Calculated properties

Compound	Symmetry	Case	lab value	Functional	Result
trigonal Ni2Ga2Sn	P-3m1	-	-	PET-OMat-S (machine-learned potential)	wavenumber of the lowest-lying optical phonon at the Brillouin zone centre (negative if imaginary) 76.45 cm-1
Sm6Co2Ga	Immm	-	-	r2SCAN	N(EF) 0.65 per eV per atom
Al0.5625Ga0.4375As0.9375Sb0.0625/In0.3125Al0.125Ga0.5625As interface, (001) orientation, at the in-plane lattice constant of GaAs	-	-	-	HSE06 + SOC	conduction band lineup (second layer measured from the first layer) -0.456 eV; valence band lineup (first layer measured from the second layer) -0.237 eV; computed bandgap of the first layer 1.784 eV; computed bandgap of the second layer 1.091 eV
tetragonal HgCdSeTe	P-4m2	-	-	PBEsol	mean atomic volume 31 A^3/atom
tetragonal Ba2ZrSnO6	P4/mmm	neutral vacancy on the barium sublattice (VBa), simulation box of 30 atoms	-	r2SCAN	mean outward relaxation of the nearest neighbours around the defect 0.094 Å; maximum host-atom displacement 0.117 Å
trigonal Rb2Hg7	P-3m1	-	-	r2SCAN	superconducting pairing gap 0.27 meV; relative spread of the superconducting gap 91 %; London penetration depth λL 78 nm; superconducting coherence length 280 nm; phonon-enhanced Sommerfeld coefficient 12 mJ/(K² mol of formula units); sum of the spin-up and spin-down DOS at the Fermi energy 0.30 per eV per atom
scheelite SrWO4	I41/a	F on O's site	-	HSE06	(+/0) defect level above the top of the valence band 4.17 eV; (+/0) defect level below the bottom of the conduction band 1.88 eV; (0/-) defect level above the top of the valence band 5.48 eV; (0/-) defect level below the bottom of the conduction band 0.57 eV
β-CoGa	-	under biaxial strain of +1% in the (111) plane	unstrained CoGa (Pm-3m): volume = 11.98 Å³/atom (diffraction)	N12-SX	mean atomic volume 12 A^3/atom
GaAs0.6875P0.3125/Al0.1875Ga0.8125As0.25P0.75 interface, (001) orientation, at the in-plane lattice constant of GaAs	-	-	-	HSE06 + SOC	conduction band lineup (second layer measured from the first layer) -0.0609 eV; valence band lineup (first layer measured from the second layer) 0.231 eV; computed bandgap of the first layer 1.55 eV; computed bandgap of the second layer 1.72 eV
monoclinic PdGa2O5	C2/c	-	-	r2SCAN+rVV10	computed direct band gap 1.17 eV
cubic La2MgAl	Fm-3m	-	-	r2SCAN	average interband ε₂ between 800 and 2500 nm 36
orpiment (arsenic(III) sulfide)	P2_1/c	-	formation enthalpy = -91.6 kJ/mol, or -0.19 eV/atom (orpiment, 298.15 K)	r2SCAN+rVV10	E_f -0.2 eV/atom